First-principles data

Er6Mn23 in Fm-3m was studied in r²SCAN (remark: metallic, and in good metals electrons carry most of the heat), where its ratio of bulk modulus to shear modulus equals 1.11, its longitudinal sound velocity vL equals 4.54 km s⁻¹, its transverse wave speed cT equals 2.90 km s⁻¹, its Debye sound velocity vD equals 3.19 km s⁻¹, its Debye characteristic temperature equals 367 K and its κph,min equals 0.86 W/(m K).
Mg4PtCu in I422 was studied in r²SCAN, where its electron-phonon resistivity at 300 K equals 7.7 μΩ-cm.
Within GGA-PBEsol, Zn2Y in Fd-3m (remark: doubtful: the average over energy may be far from the value at the Fermi level itself, and can even change the other way) is found to have an electronic DOS in a window of about ±0.2 eV centered on the Fermi energy of 0.705 states/eV per atom.
NaCo(SO4)F·2H2O in P21/m was studied in r2SCAN+U, where its EFG Vzz (Na) equals -1.09 ×10²¹ V/m², its asymmetry parameter of the electric field gradient at Na equals 0.24, its Na quadrupolar coupling constant CQ (absolute value) equals 2.73 MHz, its highest nuclear quadrupole resonance frequency of sodium equals 1.38 MHz, its EFG Vzz (Co) equals 10.1 ×10²¹ V/m² and its asymmetry parameter of the electric field gradient at Co equals 0.34.
Within r²SCAN, orthorhombic ZnSb in Pbca is found to have a convex hull distance ΔE_hull of 1 meV atom⁻¹, an energy of cohesion of 2.08 eV per atom, a mass density of 6.36 g/cm3 and a ΔHf (incl. SOC) of -0.070 eV per atom. Experimentally, it has a density of 6.33 g/cm³ (orthorhombic, 298 K) and a formation enthalpy of -14 kJ/mol (orthorhombic Pbca).
Within r²SCAN, the Mössbauer hyperfine parameters of 193Ir in MgRh2Ir in Cmmm is found to have an Ir isomer shift δ (vs. Ir metal) of 0.66 mm/s.
Within r2SCAN+U and HSE06, Y3WO7 in C2221 is found to have an elastic constant C44 of 97.6 GPa, an elastic constant C55 of 94.8 GPa and an elastic constant C66 of 26.7 GPa.
MoS2(0001) [P63/mmc] on an AlPO4(0001) [P3121] substrate was studied in r2SCAN+rVV10, where its work of separation equals 0.306 J/m^2, its shortest nearest-neighbour distance across the interface equals 2.71 angstrom and its interface dipole Δ equals -0.772 eV.
Within r2SCAN+rVV10 shifted to the HSE06 gap, Cs2CeCu2Se4 in C2/m is found to have a computed offset of the absorption onset above the band gap of 0.24 eV, a direct absorption onset at α = 10 μm⁻¹ of 1.94 eV, a 589 nm absorption coefficient due to k-conserving transitions of 16 per μm and an ideal solar cell efficiency for a 0.5 μm thick absorber with direct absorption only of 25.4 %.
Cs2YPaS4 in P2/m was studied in r2SCAN+rVV10, where its plasma frequency equals 0.84 eV, its Fermi velocity vF (rms) equals 1.15 ×10⁵ m/s, its ρ·λ equals 113 ×10⁻¹⁶ Ω m², its plasma frequency along the direction where it is lowest equals 0.44 eV, its largest principal value of ωp equals 1.08 eV and its ρ × λ (best axis) equals 75.6 ×10⁻¹⁶ Ω m².
Within WC, AuSnBi in P-43m (remark: doubtful) is found to have an electronic DOS in a window of about ±0.4 eV centered on the Fermi energy of 0.510 states/eV per atom.
Within r²SCAN, Zr6Pd7Al16 in Fm-3m is found to have an EFG Vzz (Zr) of 4.06 ×10²¹ V/m², an asymmetry parameter of the electric field gradient at Zr of 0.00, a Zr quadrupolar coupling constant CQ (absolute value) of 17.3 MHz and a highest nuclear quadrupole resonance frequency of zirconium of 5.19 MHz.